{"compound": "CdGa2GeAs4", "space_group": "I-42m", "method": "PBE0-1/3", "calculated smallest direct gap [eV]": 1.998}
{"compound": "Cs6H4ClF", "space_group": "C2/m", "method": "GW (G0W0@r²SCAN)", "calculated smallest direct gap [eV]": 5.185}
{"compound": "GaAl4AsSb4", "space_group": "Imm2", "system": "(010) surface, 10.7 Å film", "method": "r²SCAN+rVV10", "calculated smallest direct gap [eV]": 1.099}
{"compound": "Sn3HfS7Se", "space_group": "R3m", "system": "-2.4% (0001) biaxial strain, out-of-plane dimension fixed", "method": "r2SCAN meta-GGA", "calculated smallest direct gap [eV]": 0.907}
{"compound": "ordered Zn0.8Hg0.2Se0.2Te0.8", "space_group": "P1", "system": "(001) in-plane biaxial strain of +0.8%", "method": "vdW-DF-cx", "calculated smallest direct gap [eV]": 0.739}
{"compound": "SnMgK2S4", "space_group": "I-42m", "system": "using the K2MgGeS4 cell parameters", "method": "HSE06 hybrid DFT", "calculated smallest direct gap [eV]": 3.824}
{"compound": "In3Al2P2Sb3", "space_group": "R3m", "method": "B3PW91", "calculated smallest direct gap [eV]": 0.646}
{"compound": "BaRbCl3", "space_group": "R-3", "method": "HSE06 hybrid DFT", "calculated smallest direct gap [eV]": 6.518}
{"compound": "C6H10O6", "space_group": "C2", "system": "under 6 GPa", "method": "HSE06+D3(BJ)", "calculated smallest direct gap [eV]": 5.824, "hole effective mass (harmonic mean over directions) [mₑ]": 1.850}
{"compound": "Cu3La3Sb4", "space_group": "I-43d", "system": "(110) in-plane biaxial strain of -1.5%", "method": "HSE06 hybrid DFT", "calculated smallest direct gap [eV]": 0.542, "median optical transition energy E_med [eV]": 2.635}
{"compound": "ordered InAs0.4Sb0.6(010)", "space_group": "Cm", "system": "slab thickness = 6.7 Å", "method": "r2SCAN meta-GGA", "calculated smallest direct gap [eV]": 0.829, "measured": "bulk InAs0.4Sb0.6 (alloy, F-43m): optical gap = 0.1 eV (298 K, approximate composition of gap minimum; may be raised by Moss-Burstein shift, optical absorption)"}
{"compound": "PtLaAsO6", "space_group": "P312", "method": "HSE06 hybrid DFT", "calculated smallest direct gap [eV]": 4.330}
{"compound": "ZrTl2F6", "space_group": "P-3m1", "system": "+3% (0001) biaxial strain, out-of-plane dimension fixed", "method": "HISS", "calculated smallest direct gap [eV]": 6.745}
{"compound": "Zn2SnCdO4", "space_group": "Imm2", "method": "HSE06+D3(BJ)", "calculated smallest direct gap [eV]": 2.111}
{"compound": "NaIBr3", "space_group": "P-1", "method": "N12-SX", "calculated smallest direct gap [eV]": 2.672}
{"compound": "rhombohedral Al4C3", "space_group": "R-3m", "system": "+1% uniaxial strain along [11-20]", "method": "HSE06 hybrid DFT", "calculated smallest direct gap [eV]": 2.899}
{"compound": "α-niobium dioxide", "method": "HSE06 hybrid DFT", "calculated smallest direct gap [eV]": 1.595, "VRH shear modulus G [GPa]": 99.75, "Hill-averaged Young's modulus [GPa]": 263.2, "elastic constant C11 [GPa]": 429.5, "elastic constant C12 [GPa]": 107.8, "elastic constant C13 [GPa]": 175.9, "measured": "shear modulus = 97.7 GPa (tetragonal, 298 K, Hill average from single-crystal constants, ultrasonic pulse), C11 = 433 GPa (single crystal, 293 K), C12 = 93 GPa (295 K, ultrasonic velocities), C13 = 171 GPa (low-temperature phase (distorted rutile), single crystal, low temperature)"}
{"compound": "LiH (lithium hydride)", "space_group": "R3m", "method": "HSE06 hybrid DFT", "calculated smallest direct gap [eV]": 4.242}
{"compound": "SnGeBi2Te5", "space_group": "R3m", "system": "+0.8% uniaxial strain along [1-100]", "method": "r²SCAN+rVV10", "calculated smallest direct gap [eV]": 0.385}
{"compound": "AsSI (arsenic sulfoiodide)", "space_group": "P2_1/m", "system": "using the AsSBr cell parameters", "method": "DFT-LDA", "calculated smallest direct gap [eV]": 1.386}
{"compound": "Ba4H4At3Br", "space_group": "I4mm", "method": "optB86b-vdW", "calculated smallest direct gap [eV]": 2.764}
{"compound": "Ga2CuPSe2", "space_group": "I-4m2", "method": "WC", "remark": "doubtful: the gap is so narrow that the bands may be crossed or inverted", "calculated smallest direct gap [eV]": 0.086}
{"compound": "Si2CGe", "space_group": "I-42d", "system": "(001) in-plane biaxial strain of -0.75%", "method": "r²SCAN0", "calculated smallest direct gap [eV]": 2.059}
{"compound": "rock salt barium telluride", "system": "(001) in-plane biaxial strain of +0.75%", "method": "RS-DDH", "calculated smallest direct gap [eV]": 2.986}
{"compound": "Ga2CuAgSe4", "space_group": "I-4", "system": "under 6 GPa", "method": "GW (G0W0@HSE06)", "calculated smallest direct gap [eV]": 1.765}
{"compound": "C6H14N4O4Te2", "space_group": "P-1", "method": "r²SCAN+D3(BJ)-ATM", "calculated smallest direct gap [eV]": 1.927}
{"compound": "In2O3 (indium oxide)", "space_group": "R-3", "method": "DFT (PBEsol)", "calculated smallest direct gap [eV]": 1.187, "measured": "In2O3 (Ia-3): band gap = 2.6 eV"}
{"compound": "GeS", "space_group": "P3m1", "system": "+2% biaxial strain in the (0001) plane", "method": "HSE06 hybrid DFT", "calculated smallest direct gap [eV]": 2.022, "measured": "unstrained GeS (Pnma): smallest direct gap = 1.6 eV (single crystal, room-temperature absorption)"}
{"compound": "C4H3F2N", "space_group": "Pbca", "system": "under 2 GPa", "method": "DD-RSH-CAM", "calculated smallest direct gap [eV]": 6.409}
{"compound": "Li2GeTe3", "space_group": "Imm2", "method": "M11", "calculated smallest direct gap [eV]": 5.219}
{"compound": "PtSe2 (platinum diselenide)", "space_group": "R-3m", "method": "HSE06 hybrid DFT", "calculated smallest direct gap [eV]": 1.185}
{"compound": "GeSi5", "space_group": "I-4m2", "system": "uniaxial [001] strain of -0.8%", "method": "HSE06 hybrid DFT", "calculated smallest direct gap [eV]": 1.089}